First-principles data

- Ti3SiC2 (titanium carbosilicide) (P63/mmc): r2SCAN+D4 longitudinal speed of sound 9.36 km/s, transverse speed of sound 5.77 km/s, Debye temperature 829 K; vs experiment: longitudinal speed of sound 9.19 km/s (at room temperature, by resonant ultrasound spectroscopy, on a polycrystal), transverse speed of sound 5570 m/s (312 MAX phase), Debye temperature 813 K (312 MAX phase, from elastic constants)